Computed values

rhodium(001)–Al-terminated Ti2AlC(0001) interface by r2SCAN+rVV10 (remark: this method failed its lab check) → work of separation 5.62 J m⁻², Wad (capped at 2γ_metal) 5.62 J m⁻², equilibrium wetting angle θeq 34 deg
Rb4CeAc3O8 in R-3m by HSE06 → maximum magnitude of the atomic-sphere moment μ(Ce) 0.94 μ_B
Na5Ca2 in R-3m, spin-orbit: if heavy by phonons alone in r2SCAN, at 300 K → phonon-limited electrical resistivity at 300 K (r2SCAN, including any spin-orbit correction) 6.38 μΩ-cm, electron mean free path λ at 300 K (r2SCAN, with any SOC correction) 27.4 nm
ErMoO4Br in P-1 by HSE06 (remark: 4f levels left out) → computed direct gap Eg^dir 3.27 eV
Ge3Se4 in C2/m by r2SCAN+rVV10 → magnetization M 0.00 Bohr magnetons per atom
MnRh4Al3 in I4/mmm by r2SCAN → elastic tensor component C11 363 GPa, elastic tensor component C12 120 GPa, elastic tensor component C13 135 GPa, elastic tensor component C33 343 GPa, elastic tensor component C44 122 GPa, elastic tensor component C66 104 GPa
Sr3RuN3 in P63/m by r2SCAN → magnetization M 0.00 Bohr magnetons per atom
Sr2LaAl9 in R-3m by r2SCAN → absolute value of eQV_zz/h at the lanthanum nucleus 23.4 MHz, highest nuclear quadrupole resonance frequency of lanthanum 5.00 MHz
ReZrSe4 in Cmmm by r2SCAN → magnetization M 0.31 Bohr magnetons per atom
CaZnSn in P63mc by r2SCAN → mean linear CTE at 300 K 19.3 ppm/K, fully quasi-harmonic thermal expansion coefficient at 300 K 23.0 ppm/K, mean Gruneisen coefficient γ(300 K) 1.68, (∂P/∂T)_V at 300 K 2.8 MPa/K, ΔVZP/V_static 0.56 % of volume, average atomic volume at 300 K 24.04 Å3/atom; vs measured: volume = 23.86 Å³/atom (diffraction)
rutile GeO2, uniaxial strain ε = +1% along [110] by LDA → frequency of the lowest Γ-point optical mode (negative values denote imaginary frequencies) 153.4 cm-1, direction-averaged optical dielectric constant 4.337, zero-frequency electronic refractive index (directional average) 2.083; vs measured: unstrained GeO2 (P42/mnm): electronic permittivity = 4.1 (in the basal plane); unstrained GeO2 (tetragonal, rutile, P42/mnm): refractive index = 2.05
Ni2In on InAlP2(001) by r2SCAN with HSE06 band edges (remark: this method failed its lab check) → φBn 1.24 eV, φBp 0.99 eV